Calculations on ZnMnIn2O6 (R3) with r2SCAN+U yield a magnetisation μ0M of 0.31 T.

With r2SCAN+rVV10, we obtain for Ia-3 Sc2O3(100) on a F-43m BP(100) substrate a shortest interatomic distance across the interface of 1.33 Å and an interface dipole Δ of -2.85 eV.

Calculations on HfInCuS4 (Imma) with DFT-r2SCAN yield a mean Bader charge on copper atoms of 0.61 e, a mean Bader charge on indium atoms of 1.44 e, a mean Bader charge on hafnium atoms of 2.25 e and a mean Bader charge on sulfur atoms of -1.08 e.

Experimentally, CuSbS2 (Pnma) has a density of 4.95 g/cm³ (chalcostibite) and a bulk modulus of 49 GPa (single crystal, synchrotron single-crystal XRD in neon). Calculations on chalcostibite copper antimony disulfide (Pnma) with r2SCAN+rVV10 yield a G of 30.8 GPa, a Young modulus of 78.1 GPa, a Poisson's ratio ν of 0.27, a D_calc of 5.04 g/cc, a bulk modulus of 55.1 GPa and an AU of 0.22.

With DFT-r2SCAN, we obtain for an AlTi8C4(210) slab (I4/m) a γ_surf of 2.4 J/m2.

In the lab, GeO2 (P42/mnm) shows a static permittivity of 14.5 (single crystal, in the basal plane, infrared reflectance). With DFT-HSE06, we obtain for α-PbO2-type germania an ε(0) of 13.

With DFT-r2SCAN, we obtain for TiZr2Se4 (C2/m) a bulk modulus K of 73 GPa.

Calculations on valence-band holes in Sr3Li4Si2N6 (C2/m) with r2SCAN + spin-orbit coupling yield a maximum power factor divided by relaxation time at 300 K of 12 ×10¹⁰ W/(m K² s), a maximum power factor divided by relaxation time at 600 K of 25 ×10¹⁰ W/(m K² s) and a maximum power factor divided by relaxation time at 900 K of 35 ×10¹⁰ W/(m K² s).